Calculated properties

Li6MgZnP (P3m1) by r2SCAN meta-GGA → compression modulus 34 GPa
Al2CrS4 (Imma) by r2SCAN meta-GGA → zz component of the Cr electric-field-gradient tensor in its principal axis system -4.57 ×10²¹ V/m², chromium electric field gradient (EFG) asymmetry parameter 0.26, magnitude of CQ(Cr) 16.6 MHz, highest-frequency Cr NQR line 8.38 MHz
C2H4N2O2 (P21/c) by r²SCAN+rVV10 → energy offset between the first and second valence bands 0.00 eV
Zr3Co7Ni2 (R-3m) by r²SCAN with spin–orbit coupling → spin part of the magnetisation 0.63 T
La2TeS2 (Pnma) by HSE06+D3 → cell volume per atom 26.3 A^3/atom
BaCaO2 (Pnma), chlorine substituting for oxygen (Cl_O), Wyckoff position 4c at (0.16, 0.25, 0.75) by r²SCAN with HSE06 band edges (remark: further charges may be stable) → number of unpaired electrons (q = +1) 0.00, number of unpaired electrons (q = 0) 1
Nb2AgC (R-3m) by DFT-LDA → formation energy per atom -0.30 eV/atom
Ba2Mn(BO3)2 (R-3m) by r²SCAN+U → specific heat at constant volume at 298 K 0.432 kJ/(kg K)
ScVO4 (Cmcm), (001) surface, ending in half a plane of Sc over O, from the bulk band edges by r2SCAN meta-GGA → surface electron affinity 3.49 eV
Rh2O3 (Immm) by HSE06 under pressure (with r²SCAN's cells and pressures) → derivative of the minimum direct HSE06 bandgap with respect to ln V -4.85 eV
SrCaC2O6 (R-3) by MACE-MPA-0 (machine-learned potential) → isotropic shear modulus μ (Hill approximation) 26.99 GPa, polycrystalline Young's modulus (Hill) 71.55 GPa, ω_max(Γ) of the simulation cell 1397 cm-1, Poisson's ratio (Voigt–Reuss–Hill average) 0.325, longitudinal sound velocity vl (polycrystalline) 5.882 km s⁻¹, S-wave velocity of the polycrystalline material 2.993 km s⁻¹
AgInSe2 (R-3m), under biaxial strain of +0.75% in the (11-20) plane by MACE-MPA-0 (machine-learned potential) (remark: without LO-TO splitting) → top zone-centre optical mode 141 cm-1 [experiment: unstrained AgInSe2 (I-42d): highest zone-centre phonon = 219 cm⁻¹ (single crystal, polarised far-infrared reflectivity at room temperature)]
Sb2O5 (C2/c), electrons by r²SCAN with spin–orbit coupling → (PF/τ)_max (300 K) 2.1 ×10¹⁰ W/(m K² s), (PF/τ)_max (600 K) 5.7 ×10¹⁰ W/(m K² s), (PF/τ)_max (900 K) 10 ×10¹⁰ W/(m K² s)
KTl2AgCl4 (Imma) by r²SCAN+rVV10 → cell volume per atom 28.3 A^3/atom
ZnPt3O8 (R-3m) by r²SCAN+rVV10 → Zn 3d partial density of states at the Fermi level per eV per Zn atom 0.091, Pt 5d partial density of states at the Fermi level per eV per Pt atom 0.36, O 2p partial density of states at the Fermi level per eV per O atom 0.23
Er3Fe5O12 garnet by r2SCAN meta-GGA → Curie point with 4f moments omitted 572 K, MFA critical temperature neglecting the 4f magnetic moments 911 K, Curie-Weiss temperature ΘCW (4f moments not included) -1040 K, magnon stiffness 807 meV Å², exchange stiffness 6.9 pJ/m